First-principles data

GaAl3N4 in Pm by r2SCANh -> calculated energy gap 4.95 eV; vs measured: Al0.75Ga0.25N (alloy, wurtzite, P63mc): band gap 5.25 eV (film, 300 K, deep-UV photoluminescence)
Gd7RuI12 in R-3 by r2SCAN+rVV10 shifted to the HSE06 gap -> calculated absorption onset relative to the band gap 0.07 eV, direct absorption coefficient at 589 nm 4.4 per μm, photovoltaic efficiency limit of a 0.5 μm film from direct optical transitions 13.3 %
NbRu2Ir in P4/mmm by r2SCAN -> ħω_p (intraband, unscreened) 7.32 eV, unscreened plasma energy (minimum over polarisation directions) 7.26 eV, lowest bulk plasmon energy 10.09 eV, fraction of incident sunlight absorbed by an opaque specimen 32 %, luminous transmittance T_lum for a 10 nm thin film 11 %, spectral extent of optical hyperbolicity 0.00 eV
(010)-oriented CdSiN2 surface in Pna21, 10.0 Å film by LDA -> calculated energy gap 1.58 eV
CaYCu10 in Pmmm by r2SCAN -> volume 14.6 Å³/atom
α-V2O5 in Pmmn by r2SCAN+rVV10 -> dω_max/dP -10.0 cm-1/GPa, mode Grüneisen parameter γ(ω_max) -0.46, lowest mode Grüneisen constant from 50 cm-1 upwards -1.0, elastic bulk modulus 48 GPa; vs measured: bulk modulus 50 GPa
ordered Hf0.5Ti0.5I3 in C2/m by r2SCAN + SOC -> Ti orbital moment for magnetization along the b axis -0.009 μ_B
MnAl in Pm-3m, +1.6% biaxial strain in the (001) plane by MS1 -> net magnetic moment μ 1.28 μB/atom